Computed values

1. orthorhombic Sr₃YNi₂O₈ (Amm2, No. 38): r²SCAN+U magnetisation 0.067 T, spin polarisation at Fermi level 100 %
2. La2Rh2Zn (P4/mbm): r²SCAN volume 22 Å³/atom
3. Sr2SnO(PO4)2 (C2/c): r²SCAN elastic constant (C44) 48.3 GPa, elastic constant (C55) 68.5 GPa, elastic constant (C66) 27.7 GPa, elastic constant (C15) -11.1 GPa, elastic constant (C25) 10.3 GPa, elastic constant (C35) 26.6 GPa
4. vanadium(110)/zirconia(111) (baddeleyite type): r²SCAN+rVV10 (remark: this method failed a lab check: a work of adhesion's change between two substrates) work of separation 2.49 J/m², work of adhesion (at most twice the metal's surface energy) 2.49 J/m², contact angle 98.6 degrees
5. rhombohedral HgIn₄As₄Se (R3m, No. 160), indium-site vacancy (VIn), Wyck. 3a, frac. coords. 0 0 0.6: r²SCAN+rVV10 with HSE06 band edges transition level above valence band (+1/0) 0.30 eV, transition level below conduction band (+1/0) 0.00 eV
6. monoclinic Ca₃MgIn₃ (C2/m, No. 12): r²SCAN plasma frequency 3.24 eV, rms Fermi velocity 4.34 ×10⁵ m/s, resistivity times mean free path 21.7 ×10⁻¹⁶ Ω m², lowest plasma frequency 2.48 eV, highest plasma frequency 4.27 eV, resistivity times mean free path along best axis 13.1 ×10⁻¹⁶ Ω m²
7. beta-Mg₂Si: B3LYP highest phonon at Γ with LO-TO splitting 348 cm⁻¹, LO phonon at Γ 348 cm⁻¹ [observed: zone-centre LO phonon 350 cm⁻¹ (300 K, free-carrier Drude term subtracted, dispersive Fourier reflection spectroscopy)]
8. tetragonal Sc₄WRu₅ (P4/m, No. 83), (501) face: r²SCAN work function 3.6 eV
9. monoclinic MnInVF₆ (C2, No. 5): r²SCAN+U site moments (Mn) 4.26 μB, site moments (V) 1.54 μB
10. orthorhombic SrCaRhCu (Amm2, No. 38): r²SCAN quadrupole coupling size (Cu) 22.7 MHz, highest NQR line (Cu) 12.8 MHz
11. cubic GaAs, at the r²SCAN equilibrium geometry: QSGW with the vertex calculated least direct gap 1.60 eV [observed: band gap 1.42 eV (300 K)]
12. SnP (I4mm): r²SCAN states at the Fermi level 0.24 per eV per atom
13. triclinic Li₃CuNb₄O₁₂ (P1, No. 1): r²SCAN shifted to the HSE06 gap refractive index at long wavelengths 2.29, electronic permittivity 5.24, refractive index at 589 nm 2.43, birefringence at long wavelengths 0.137, birefringence at 589 nm 0.190, onset of direct absorption at 1 per μm 2.63 eV
14. Cu2ZnSnS4 (P-42m): r²SCAN hole mass (in the ab plane) 0.70 m_e, hole mass (along c) 0.94 m_e
15. rhombohedral MgMnGa₂O₆ (R3, No. 146): r²SCAN+U bulk modulus 206 GPa
16. rhombohedral Zr₂Mo₂CrC₅ (R3m, No. 160), +1% uniaxial strain parallel to [0001]: PBEsol+DMFT largest lasting moment of a d shell in the paramagnet 1.590 μB, largest instantaneous moment of a d shell 2.385 μB
17. monoclinic Ti₃Ni₃PdAs₄ (Pm, No. 6): r²SCAN volume 15 Å³/atom
18. trigonal CaMg₂Bi₂ (P-3m1, No. 164): PBE+D3 volume 29 Å³/atom [observed: volume 29.76 Å³/atom (diffraction)]
19. orthorhombic Ti₆Co₅Ga (Immm, No. 71): r²SCAN+SOC spin magnetisation 0.37 T
20. trigonal CdFe₂I₂Br₆ (P-3, No. 147): r²SCAN+U+rVV10 Curie Weiss temperature -83 K
21. hexagonal LaInO₃ (P6₃cm, No. 185): r²SCAN hole mass (in the ab plane) 6.8 m_e, hole mass (along c) 2.8 m_e
22. ZnInGaO4 (R3m), F on O's site, site 3a at 0 0 0.36: r²SCAN with HSE06 band edges (remark: further charges may be stable) transition level below conduction band (+1/0) 0.03 eV
23. orthorhombic Al₃NPAs (Imm2, No. 44), -1% uniaxial strain parallel to [010]: PBEsol lowest optical phonon at the zone centre (negative if imaginary) 94.40 cm⁻¹, mean lattice thermal conductivity at 300 K 20.48 W/(m K), mean lattice thermal conductivity at 300 K with a single isotope of each element 20.48 W/(m K)
24. Y3O3Se (R-3): r²SCAN elastic constant (C11) 187 GPa, elastic constant (C12) 84.5 GPa, elastic constant (C13) 61.5 GPa, elastic constant (C33) 168 GPa, elastic constant (C44) 64.6 GPa, elastic constant (C14) 0.1 GPa